According to r²SCAN, Ca8B3N8 (space group C2/m) has an energy above hull of 81 meV/atom, a cohesive energy of 5.05 eV/atom, a states at Fermi level of 0.07 per eV per atom, an unenhanced Sommerfeld coefficient of 3.2 mJ/(mol K²) and a density of 2.83 g/cm³.
According to r²SCAN, Ga8Zn2Mg (space group C2/m) has an energy above hull of 110 meV/atom, a cohesive energy of 2.42 eV/atom, a states at Fermi level of 0.34 per eV per atom, an unenhanced Sommerfeld coefficient of 8.8 mJ/(mol K²) and a density of 6.21 g/cm³.
According to PBEsol+DMFT, NbS2 (space group R-3m) (+2.4% biaxial strain in the (0001) plane) has an electronic heat capacity coefficient γ of 6.171 mJ/(mol K²). As measured, NbS2 (P63/mmc) has a Sommerfeld coefficient of 18.39 mJ/(mol K²) (below 10 K, from the heat capacity, on a polycrystal).
At the PBEsol+DMFT level, Nb2PtS6 (space group P-1) (Cm ordering) shows an electronic heat capacity coefficient γ of 11.745 mJ/(mol K²).
According to r2SCAN, harmonic, at constant volume, FeB-type TiSi has a harmonic heat capacity at 298 K by r2SCAN of 41.6 J/(mol K). As measured, it has a heat capacity of 45.4 J/(mol K) (298 K).
At the r²SCAN level, Hf2Rh4Pt2B (space group I4/mmm) shows an energy above hull of 0.0 meV/atom, a cohesive energy of 6.77 eV/atom, a states at Fermi level of 0.55 per eV per atom, an unenhanced Sommerfeld coefficient of 11.61 mJ/(mol K²), a density of 14.87 g/cm³ and a formation energy with spin-orbit coupling of -0.975 eV/atom.
According to r²SCAN, YFe4Al8 (space group I4/mmm) has a vibrational entropy (50 K) of 10 J/(mol K), a vibrational entropy (100 K) of 62 J/(mol K), a vibrational entropy (200 K) of 198 J/(mol K), a vibrational entropy (298 K) of 304 J/(mol K), a vibrational entropy (600 K) of 516 J/(mol K) and a vibrational entropy (1000 K) of 679 J/(mol K).
At the r2SCAN+rVV10 level, La6Si2AsI3 (space group C2/m) shows an energy above hull of 0.0 meV/atom, a cohesive energy of 4.89 eV/atom, a states at Fermi level of 0.47 per eV per atom, an unenhanced Sommerfeld coefficient of 13.4 mJ/(mol K²), a density of 5.71 g/cm³ and a formation energy with spin-orbit coupling of -1.347 eV/atom.
At the r²SCAN level, TiHf2C3 (space group P-3m1) shows a vibrational entropy (50 K) of 4.8 J/(mol K), a vibrational entropy (100 K) of 23.4 J/(mol K), a vibrational entropy (200 K) of 66.6 J/(mol K), a vibrational entropy (298 K) of 106.2 J/(mol K), a vibrational entropy (600 K) of 193.8 J/(mol K) and a vibrational entropy (1000 K) of 266.4 J/(mol K).
According to PBEsol+DMFT, CuRh2Y2 (space group Immm) has an electronic heat capacity coefficient γ of 6.790 mJ/(mol K²).
According to PBEsol+DMFT, Ir3Fe (space group Pm-3m) (+1.6% uniaxial strain parallel to [001]) has an electronic heat capacity coefficient γ of 15.088 mJ/(mol K²).
At the PBEsol+DMFT level, the (010) face of NbSi2C3 (space group Imm2) (9.7 Å slab) shows an electronic heat capacity coefficient γ of 3.408 mJ/(mol K²).
According to r²SCAN, LaBS3 (space group Pna2_1) has a vibrational entropy (50 K) of 14.0 J/(mol K), a vibrational entropy (100 K) of 44.0 J/(mol K), a vibrational entropy (200 K) of 96.0 J/(mol K), a vibrational entropy (298 K) of 134.5 J/(mol K), a vibrational entropy (600 K) of 212.0 J/(mol K) and a vibrational entropy (1000 K) of 273.0 J/(mol K).
According to PBEsol+DMFT, the (11-20) surface of TaVCrC2 (space group R3m) (4.5 Å film) has an electronic heat capacity coefficient γ of 9.735 mJ/(mol K²).
According to a learned potential, harmonic, at constant volume, without any electrons' part, on a structure that the potential relaxed and DFT didn't, Ba2SrAs2 (space group P21/c) has a harmonic heat capacity at 298 K by a learned potential of 122.0 J/(mol K).
According to r2SCAN+U, KCrF3 (space group C2/m) has a vibrational entropy (50 K) of 16.0 J/(mol K), a vibrational entropy (100 K) of 51.0 J/(mol K), a vibrational entropy (200 K) of 109.5 J/(mol K), a vibrational entropy (298 K) of 152.0 J/(mol K), a vibrational entropy (600 K) of 233.5 J/(mol K) and a vibrational entropy (1000 K) of 296.0 J/(mol K).
At the r²SCAN level, ordered Ba0.5Sr0.5Pt (space group Amm2) shows an energy above hull of 54 meV/atom, a cohesive energy of 4.64 eV/atom, a states at Fermi level of 0.10 per eV per atom, an unenhanced Sommerfeld coefficient of 0.48 mJ/(mol K²), a density of 9.11 g/cm³ and a formation energy with spin-orbit coupling of -0.785 eV/atom.
At the PBEsol+DMFT level, Co2AgCu2In (space group P3m1) shows an electronic heat capacity coefficient γ of 47.160 mJ/(mol K²).
According to r²SCAN, W8V (space group I4/mmm) has an energy above hull of 4 meV/atom, a cohesive energy of 7.65 eV/atom, a states at Fermi level of 0.35 per eV per atom, an unenhanced Sommerfeld coefficient of 7.38 mJ/(mol K²), a density of 17.97 g/cm³ and a formation energy with spin-orbit coupling of -0.042 eV/atom.
According to PBEsol+DMFT, W3Ti3Ge2Si (space group P-62m) has an electronic heat capacity coefficient γ of 19.071 mJ/(mol K²).
According to r2SCAN+rVV10, PtBa3P (space group P2_1/c) has an energy above hull of 38 meV/atom, a cohesive energy of 4.23 eV/atom, a states at Fermi level of 0.41 per eV per atom, an unenhanced Sommerfeld coefficient of 4.85 mJ/(mol K²), a density of 6.18 g/cm³ and a formation energy with spin-orbit coupling of -0.934 eV/atom.
At the r2SCAN+rVV10 level, SmKTe2 (space group R-3m) shows a vibrational entropy (50 K) of 31.2 J/(mol K), a vibrational entropy (100 K) of 79.6 J/(mol K), a vibrational entropy (200 K) of 142.4 J/(mol K), a vibrational entropy (298 K) of 180.8 J/(mol K), a vibrational entropy (600 K) of 250.0 J/(mol K) and a vibrational entropy (1000 K) of 300.8 J/(mol K).
According to r²SCAN, HfZrSn4 (space group Amm2) has an energy above hull of 37 meV/atom, a cohesive energy of 4.49 eV/atom, a states at Fermi level of 0.29 per eV per atom, an unenhanced Sommerfeld coefficient of 4.14 mJ/(mol K²), a density of 8.99 g/cm³ and a formation energy with spin-orbit coupling of -0.313 eV/atom.
According to r2SCAN+rVV10, ordered MnTe0.5Se1.5 (space group P-3m1) has an energy above hull of 44 meV/atom, a cohesive energy of 3.53 eV/atom, a states at Fermi level of 0.35 per eV per atom, an unenhanced Sommerfeld coefficient of 2.49 mJ/(mol K²), a density of 5.92 g/cm³ and a formation energy with spin-orbit coupling of -0.611 eV/atom.
According to PBEsol+DMFT, a (0001) film of Ti6Al2O (about 9 Å thick (on the ordered crystal's own axes)) has an electronic heat capacity coefficient γ of 58.338 mJ/(mol K²).
According to r²SCAN, Zn3NiLa (space group Cmcm) has an energy above hull of 50 meV/atom, a cohesive energy of 2.93 eV/atom, a states at Fermi level of 0.56 per eV per atom, an unenhanced Sommerfeld coefficient of 6.60 mJ/(mol K²) and a density of 7.20 g/cm³.
At the r2SCAN+U level, VCaP2O7 (space group P-1) shows an isochoric heat capacity (50 K) of 23 J/(mol K), an isochoric heat capacity (100 K) of 70 J/(mol K), an isochoric heat capacity (200 K) of 140 J/(mol K), an isochoric heat capacity (298 K) of 179 J/(mol K), an isochoric heat capacity (600 K) of 236 J/(mol K) and an isochoric heat capacity (1000 K) of 258 J/(mol K).
At the r²SCAN level, Y2Ga9Sn (space group P4/mmm) shows an energy above hull of 150 meV/atom, a cohesive energy of 3.34 eV/atom, a states at Fermi level of 0.44 per eV per atom, an unenhanced Sommerfeld coefficient of 12.4 mJ/(mol K²), a density of 6.50 g/cm³ and a formation energy with spin-orbit coupling of -0.247 eV/atom.
According to r²SCAN, a-Co74Si16Ta10 (remark: a learned potential made the glass; some cells are partly ordered) has a vibrational entropy at 300 K of 3.49 k_B per atom and a zero-point energy of 39.1 meV/atom.
According to r2SCAN+rVV10, AuHg3Br (space group R-3m) has an energy above hull of 75 meV/atom, a cohesive energy of 1.63 eV/atom, a states at Fermi level of 0.16 per eV per atom, an unenhanced Sommerfeld coefficient of 1.90 mJ/(mol K²), a density of 10.51 g/cm³ and a formation energy with spin-orbit coupling of -0.125 eV/atom.
According to r²SCAN, FeMg2AmH8 (space group P-3m1) has an energy above hull of 0.0 meV/atom, a cohesive energy of 2.81 eV/atom, a states at Fermi level of 0.05 per eV per atom, an unenhanced Sommerfeld coefficient of 1.3 mJ/(mol K²), a density of 5.47 g/cm³ and a formation energy with spin-orbit coupling of -0.379 eV/atom.
At the r²SCAN level, Ti2CoZn (space group P4/mmm) shows an energy above hull of 39 meV/atom, a cohesive energy of 4.19 eV/atom, a states at Fermi level of 0.72 per eV per atom, an unenhanced Sommerfeld coefficient of 6.84 mJ/(mol K²) and a density of 6.36 g/cm³.